First-principles data

| Crystal | Space group | System | Functional | Result | measured |
|---|---|---|---|---|---|
| inverse Heusler Fe₂CoSi | F-43m, no. 216 | - | r2SCAN | total magnetic moment per atom 1.31 Bohr magnetons per atom | saturation moment per atom 1.248 μB (inverse Heusler Xa (Hg2CuTi type)) |
| normal spinel magnesium indium sulfide | - | wavelength: 248, thickness: 2000, diameter: 50, bias: 3, gap: HSE06, bands: semilocal | HSE06, with r²SCAN's spin-orbit correction | theoretical photodiode E_g 2.73 eV | - |
| La1 N4 P1 Zn2 | I-42m, no. 121 | - | r2SCAN | theoretical direct band gap 2.80 eV | - |
| Mg₂CdZnO₄ (magnesium cadmium zinc oxide) | R-3m, no. 166 | P = 5 GPa | LDA | average volume per atom 9.7 Å³/atom | - |